Simulation summary

According to MACE-MPA-0 (machine-learned potential), trigonal TiAgAl2 (P3m1, trigonal) has a formation energy of -0.06 eV per atom.

According to PET-OMAD-S (machine-learned potential), tetragonal CuRh (P4/mmm, tetragonal) has a bulk modulus of 219 GPa.

According to DFT-PBEsol, cubic ordered CdTe0.75S0.25 (P-43m, cubic) has a density of 5.669 g/cm³, a mean distance to the nearest neighbour of 2.659 Å, a lattice constant a of 6.327 Å, a mean distance from Te to its 4 nearest neighbours of 2.798 Å and a mean distance from S to its 4 nearest neighbours of 2.576 Å.

According to PET-OMat-S (machine-learned potential), cubic diamond (C) (under 4 GPa) has a mean lattice thermal conductivity at 300 K of 2266 W/(m K) and a mean lattice thermal conductivity at 300 K with a single isotope of each element of 3182 W/(m K). In the lab, C (Fd-3m) at ambient pressure shows a thermal conductivity of 2400 W/(m K) (single crystal, 295 K).

At the DFT-r2SCAN level, tetragonal LiPt2Zn (I4/mmm, tetragonal) shows a resistivity at 300 K of a square wire 8 nm wide in r2SCAN of 14.0 μΩ cm.

At the rev-vdW-DF2 level, trigonal Cs4HgTeF4 (P3m1, trigonal) shows a calculated least direct gap of 0.11 eV.

At the r2SCAN+rVV10 level, orthorhombic Cs2PbSn (Pmmn, orthorhombic) shows a density of 5.10 g/cm³, an energy above competing phases of 24 meV/atom and a cohesive energy of 2.43 eV/atom.

At the r2SCAN+U level, monoclinic K2MnPdCl6 (P2_1/c, monoclinic) shows a largest atomic moment of 4.46 μB and a magnetisation of 0.14 T.

At the HSE03 level, 2H-SiC (P6_3mc, hexagonal) (under 6 GPa) shows a calculated band gap of 2.93 eV. In experiments on SiC (2H, P63mc) at ambient pressure, the band gap is 3.2 eV.

According to r2SCAN+U, LiMgTiOsO6 (R3) has a largest atomic moment of 1.27 μB, a magnetisation of 0.00 T and a lead of parallel spins over the best other order of -63 meV per magnetic atom.

According to DFT-PBEsol, Hg3(BO3)2 (R-3c) has a volume of 14.1 Å³ per atom. In experiments on it, the volume is 13.55 Å³/atom (293 K, diffraction).

According to DFT-PBE, trigonal InBP2 (P3m1, trigonal) (fixed GaBP2 cell) has a lowest optical phonon at the zone centre (negative if imaginary) of -38.35 cm⁻¹.

According to DFT-PBE, cubic KH (Fm-3m, cubic) has a volume of 23.1 Å³ per atom. Measurements on KH (Fm-3m) find a volume of 23.15 Å³/atom (diffraction).

According to DFT-PBEsol, BAlN2 (R-3m) has a volume of 6.8 Å³ per atom.

According to r2SCAN+rVV10, hexagonal ScZnGa (P6_3mc, hexagonal) has a volume of 17.2 Å³ per atom.

At the r2SCAN+D4, at 0 K, by one route level, rhombohedral GaO(OH) (R3m, rhombohedral) shows a spontaneous polarisation of 40.7 μC/cm².